{"formula": "CoCO₃", "sg": "Pnma", "xc": "r²SCAN+U", "hydrostatic pressure coefficient of the energy gap [meV/GPa]": -3.6, "calculated V(dE_g/dV) [eV]": 0.45, "calculated volume deformation potential of the minimum direct band gap [eV]": 0.35, "d ln M/d ln V": 0.06, "modulus of hydrostatic compression [GPa]": 125, "experiment": "CoCO3 (R-3c): bulk modulus = 125 GPa"}
{"formula": "Ni₄Y₂Ge₂SbAs", "sg": "Amm2", "xc": "HSE", "calculated E_gap [eV]": 0.00}
{"formula": "Pu₃InCs₂O₁₂", "sg": "R3̄m", "xc": "r²SCAN shifted to the HSE06 gap", "calculated onset energy in excess of the band gap Eg [eV]": 0.06, "direct absorption edge (α = 10 μm⁻¹) [eV]": 2.27, "589 nm absorption coefficient due to k-conserving transitions [per μm]": 0.40, "ideal solar cell efficiency η (thickness L = 0.5 μm, direct absorption) [%]": 19.4}
{"formula": "GaKSiSeS₃", "sg": "P1", "xc": "HSE", "lowest zone-center optical phonon frequency (negative if imaginary) [cm-1]": 53.23}
{"formula": "BaCaGa4O8", "sg": "Imm2", "xc": "r²SCAN", "cell volume per atom [Å3/atom]": 14.0, "experiment": "volume = 14.01 Å³/atom (293 K, diffraction)"}
{"formula": "Ba2SrAl2N4", "sg": "Pna21", "xc": "r²SCAN", "ΔEf [eV/atom]": -1.15}
{"formula": "Pd₂SrAs₂", "sg": "I4/mmm", "xc": "r²SCAN", "colour parameter L*": 74, "CIE 1976 a* coordinate": -1, "b* value": 10, "C*": 10}
{"formula": "cubic InP(110)/cubic CdS(110) interface", "xc": "r²SCAN+rVV10", "work of separation (WoS) [J/m2]": 1.40, "minimum interfacial distance [Å]": 2.52, "interface dipole potential [eV]": -0.205}